We ran HSE06, with r2SCAN's spin-orbit correction on BaTe3 (P-421m) (wavelength: 980, thickness: 1500, diameter: 20, bias: 2, gap: HSE06, bands: hse06, hole mobility: 40) (remark: with an input set by hand) and found that its computed band gap in the photodiode is 1.38 eV.
We ran r2SCAN+U on Mn3Cr3Sn2O16 (Cm) and found that its effective density of valence states at 300 K is 6.5e+19 per cm³, its distance to the next valence band of its spin is 0.35 eV and its distance to the valence top of the other spin is 1.03 eV.
When ordered HgSe0.5Te0.5 (P3m1) (at a pressure of 0.5 GPa) is calculated with Stillinger-Weber (force field) (remark: without LO-TO splitting), the highest zone-center phonon is 211 cm⁻¹.
We ran r2SCAN on TiCo3Ga2 (P-3m1) and found that its electrons per atom (filled shells, Ti 3d) is 2.9, its band centre from the Fermi level (filled shells, Ti 3d) is -2.56 eV, its electrons per atom (filled shells, Co 3d) is 7.9, its band centre from the Fermi level (filled shells, Co 3d) is -2.19 eV, its electrons per atom (filled shells, Ga 4s) is 1.1 and its band centre from the Fermi level (filled shells, Ga 4s) is -7.73 eV.
When OsAlO4 (P21/c) is calculated with r2SCAN, the density of states within about 0.4 eV of the Fermi level is 0.375 states/eV per atom, the spin polarisation near the Fermi level is -25.98 % and the largest spin moment on one atom is 0.802 μB.
We ran r2SCAN with spin–orbit coupling on free carriers (electrons) in Zr2TiPd4Sb4 (I-42m) (remark: The undoped crystal's own electrons and holes change the coefficient by 10 μV/K or more up to 10¹⁸ per cm³ at 600 K and up to 10¹⁹ at 900 K, and the second set's often at heavier doping and lower temperature too. Those values hang on the gap, and on giving electrons and holes the same relaxation time. HSE06 gives these bands a gap of 0.79 eV) and found that its Seebeck coefficient at 300 K (doping 1e+18 per cm³) is -566 μV/K, its Seebeck coefficient at 300 K (doping 1e+19 per cm³) is -372 μV/K, its Seebeck coefficient at 300 K (doping 1e+20 per cm³) is -198 μV/K and its Seebeck coefficient at 300 K (doping 1e+21 per cm³) is -78 μV/K.
When Rb2NaMnF6 (I4/mmm) is calculated with r2SCAN+U, the magnetic moment is 0.40 μB per atom.
We ran r2SCAN on Y2Ir5GeB2 (P4/mbm) and found that its permittivity at 633 nm (ε1) is 8.6 and its permittivity at 633 nm (ε2) is 18.
We ran r2SCAN on the (210) surface of MgCd4O5 (I-4) (ending in O over MgCd4O3) and found that its filled surface states above valence top is 0.12 eV and its tensile surface stress averaged over directions is -0.8 N/m.
When CsVCl3 (P63/mmc) (T/K = 300) is calculated with r2SCAN+U+rVV10, the median speed (heat carriers along the worst direction) is 1.4 km/s and the median lifetime (heat carriers along the worst direction) is 6.9 ps.
When Ba2SrUO6 (P21/c) (T/K = 300) is calculated with r2SCAN, the frequency below which heat is carried (50%) is 41 cm-1 and the frequency below which heat is carried (90%) is 300 cm-1.
We ran r2SCAN on CaY2Ag2 (P4/mbm) and found that its computed band gap is 0.00 eV.
When SnHfO3 (R3m) is calculated with mBEEF, the hole mass (harmonic mean over directions) is 1.027 m_e.
We ran MACE-MPA-0 (machine-learned potential) on Hg2SiSe4 (I-4) and found that its shear modulus (Hill average) is 15.00 GPa, its Young's modulus (Hill average) is 38.56 GPa, its elastic constant C11 is 47.61 GPa, its elastic constant C12 is 28.49 GPa, its elastic constant C13 is 21.27 GPa and its elastic constant C33 is 37.04 GPa.
We ran PBEsol on ScHf2Cu3 (P4/mmm) and found that its lowest optical phonon at the zone centre (negative if imaginary) is 60.52 cm⁻¹.
When LiAg3Sc4S8 (R-3m) is calculated with HSE06, the computed least direct gap is 2.67 eV.
When BaBiAuTe3 (P21/m) is calculated with r2SCAN+rVV10, the formation energy is -0.79 eV per atom.
When tetragonal Zn3P2(001)/cubic ZnSe(100) is calculated with r2SCAN+rVV10 with HSE06 band edges, the valence offset (film less substrate) is 0.789 eV and the conduction offset (film less substrate) is -0.381 eV.
When RbCu2VS4 (Ama2) is calculated with HSE06, the volume is 23.8 Å³ per atom. In experiments on it, the volume is 22.71 Å³/atom (293 K, diffraction).
When FeCo2C (P-3m1) is calculated with r2SCAN, the formation energy is 0.19 eV per atom.
We ran r2SCAN+rVV10 on Ag2HgSnTe2Se2 (Fmm2) and found that its states at Fermi level with spin-orbit coupling is 0.015 per eV per atom.
When Nb3InBi5 (P6/mmm) is calculated with r2SCAN+rVV10, the quadrupole coupling size (In) is 26.0 MHz and the highest NQR line (In) is 4.33 MHz.
When alpha-SnS (biaxial ε_∥ = -1.2%, (010) plane) is calculated with B1WC, the computed band gap is 1.51 eV. Experimentally, unstrained SnS (Pnma) has a band gap of 1.01 eV (powder, diffuse reflectance spectroscopy).
When LaSc26Bi13 (P4mm) is calculated with r2SCAN+rVV10, the volume is 24.9 Å³ per atom.
We ran r2SCAN on CsAsF6 (R-3) and found that its mean phonon frequency (Cs) is 58 cm-1, its mean phonon frequency (As) is 347 cm-1 and its mean phonon frequency (F) is 340 cm-1.
We ran r2SCAN on Ca2MgPt4Ga3 (P-4m2) (remark: metallic, and in good metals electrons carry most of the heat) and found that its bulk over shear modulus is 3.09, its longitudinal sound speed is 4.05 km/s, its transverse sound speed is 1.93 km/s, its mean sound speed is 2.17 km/s, its Debye temperature is 243 K and its minimum lattice thermal conductivity is 0.62 W/(m K).
When BeGa2SnN4 (I-42m) is calculated with r2SCAN+rVV10, the computed band gap is 1.91 eV.
When Y3MnO6 (Cmc21) (at 300 K) is calculated with r2SCAN+U, the frequency below which heat is carried in 100 nm grains (50%) is 75 cm-1 and the frequency below which heat is carried in 100 nm grains (90%) is 304 cm-1.
When C7H10Cl3NO4 (P31) is calculated with r2SCAN+rVV10, the electrons per atom (filled shells, N 2p) is 3.6, the band centre from the valence band top (filled shells, N 2p) is -6.35 eV, the electrons per atom (filled shells, Cl 3p) is 5.0 and the band centre from the valence band top (filled shells, Cl 3p) is -2.57 eV.
We ran r2SCAN on BaSb2B4O12 (C2/c) (T/K = 600) and found that its lattice thermal conductivity (a) is 2.1 W/(m K), its lattice thermal conductivity (b) is 1.3 W/(m K) and its lattice thermal conductivity (c) is 1.4 W/(m K).
When Mg2ZnTe3 (Cc) is calculated with r2SCAN+rVV10, the shear modulus is 16.0 GPa, the Young's modulus is 42.6 GPa, the Poisson ratio is 0.33, the density is 4.35 g/cm³, the hydrostatic bulk modulus is 42.5 GPa and the universal anisotropy index is 0.86.
We ran r2SCAN on CaLaRu2Si4 (Pm) and found that its formation energy is -0.78 eV per atom.